When Ga on Mg's site next to N on O's site in MgO (Fm-3m) is calculated with HSE06 (remark: Ga_Mg–N_O(+4) may not be converged; N_O(+4) may not be converged), the pairing energy (Fermi level at the valence band maximum, isolated defects minus complex) is -0.96 eV.
We ran r²SCAN on CMo2PrSi2 (P4/mmm, No. 123) and found that its 5d-projected electron count per Pr site in the occupied bands is 2.2, its mean energy of the filled praseodymium 5d states measured from the Fermi level is -3.19 eV, its 4d-projected electron count per Mo site in the occupied bands is 5.3, its mean energy of the filled molybdenum 4d states measured from the Fermi level is -3.05 eV, its 3p-projected electron count per Si site in the occupied bands is 2.7 and its mean energy of the filled silicon 3p states measured from the Fermi level is -3.51 eV.
When Ti6O (P-31c) is calculated with r²SCAN, the maximum ρλ over the transport axes is 26.6 ×10⁻¹⁶ Ω m².
When the Sn vacancy in Ba3S4SnTe (Cmcm, No. 63) is calculated with HSE06, the (-4/-2) charge transition level above the VBM is 1.76 eV and the (-4/-2) charge transition level below the CBM is 1.00 eV.
When B2FO4Sb (P32, No. 145) is calculated with r²SCAN, the bulk modulus K is 78 GPa.
When iridium disulphide (Pnma, No. 62) is calculated with r²SCAN, the CBM effective mass is 1.40 m₀.
We ran r²SCAN on Pd3Pt2Sb (Cmmm, No. 65) and found that its average Bader volume per Pd atom is 14.8 Å³, its average Bader volume per Pt atom is 17.4 Å³ and its average Bader volume per Sb atom is 15.7 Å³.
We ran r²SCAN on Al2BaGa2Se7 (Pmn21, No. 31) (temperature: 300) and found that its r2SCAN BTE lattice thermal conductivity along c at 300 K is 0.95 W/(m K).
When InScSeTe (R3m, No. 160) is calculated with r2SCAN+rVV10, the first-neighbor distance r(Sc–Se) is 2.71 Å, the first-neighbor distance r(Sc–Te) is 2.94 Å and the first-neighbor distance r(In–Te) is 3.29 Å.
We ran r²SCAN on MgRuZn4 (Immm, No. 71) and found that its Ru quadrupolar coupling magnitude is 39.5 MHz, its position of the highest-frequency peak in the ruthenium NQR spectrum is 11.1 MHz, its Vzz(Zn) is 6.06 ×10²¹ V/m², its Zn-site field-gradient asymmetry parameter is 0.19, its Zn quadrupolar coupling magnitude is 17.9 MHz and its position of the highest-frequency peak in the zinc NQR spectrum is 5.32 MHz.
We ran HISS on CsH2RbS2 (Pm, No. 6) and found that its V/N is 29.0 Å³/atom.
We ran r²SCAN on the 193Ir Mössbauer spectrum of CaGe4In2Ir4 (I-42m, No. 121) and found that its Ir isomer shift relative to Ir metal is -0.33 mm/s.
When PuOF2 (C2/c) is calculated with HSE06, the calculated minimum direct band gap is 2.77 eV.
We ran Boltzmann equation in r2SCAN on K4MgP14 (P-1, No. 2) (temperature: 300) and found that its r2SCAN Boltzmann-equation mean phonon linewidth relative to frequency at 300 K is 8.11 %.
When Hg2Se (P-3m1) is calculated with r2SCAN+rVV10, the V/N is 24.0 Å³/atom.
When the Cmcm HfSi2(001)/Pnma ScAlO3(001) interface is calculated with r2SCAN+rVV10 with HSE06 band edges (remark: this method failed a lab check: a barrier's change between two metals on one substrate), the ΦBn is 2.09 eV and the ΦBp is 4.45 eV.
We ran r²SCAN on a (011) slab of IrPb4Pt3 (P21/m, No. 11) and found that its surface energy γ is 0.86 J/m2.
When Cs2SbTl (Imm2, No. 44) is calculated with r2SCAN+rVV10, the formation energy per atom is -0.49 eV per atom.
We ran r²SCAN on KNbO3 (P4mm) (remark: has imaginary modes; without LO-TO splitting) and found that its maximum zone-center phonon frequency (no LO-TO splitting) is 618 cm-1. Experiment gives KNbO3 (orthorhombic perovskite, Amm2) a highest zone-centre phonon of 600 cm⁻¹ (ceramic, 300 K, Raman).
When Hf6MnSn2 (P-62m, No. 189) is calculated with r²SCAN, the average Bader volume per Hf atom is 18.1 Å³, the average Bader volume per Mn atom is 22.0 Å³ and the average Bader volume per Sn atom is 29.7 Å³.
When GePdZr (Pnma, No. 62) is calculated with r²SCAN, the formation energy per atom is -0.95 eV per atom.
When Ta5Sb4 (I4/m) is calculated with r²SCAN, the Drude plasma energy is 2.9 eV, the root-mean-square Fermi velocity is 0.40 ×10⁶ m/s, the ħω_ln is 12 meV, the λ-weighted rms phonon frequency √⟨ω²⟩ is 15 meV, the EPC constant λ × second moment of the phonon energy ⟨ω²⟩ is 80 meV² and the λ-weighted median phonon energy is 12 meV.
We ran r2SCAN + spin-orbit coupling on holes in chalcopyrite silver thioaluminate and found that its thermoelectric power at 900 K and a carrier density of 1e+18 cm⁻³ is 822 μV/K, its thermoelectric power at 900 K and a carrier density of 1e+19 cm⁻³ is 624 μV/K, its thermoelectric power at 900 K and a carrier density of 1e+20 cm⁻³ is 426 μV/K and its thermoelectric power at 900 K and a carrier density of 1e+21 cm⁻³ is 225 μV/K.
We ran r²SCAN on Ca6In3Al (P21/m) and found that its V/N is 29.6 Å³/atom.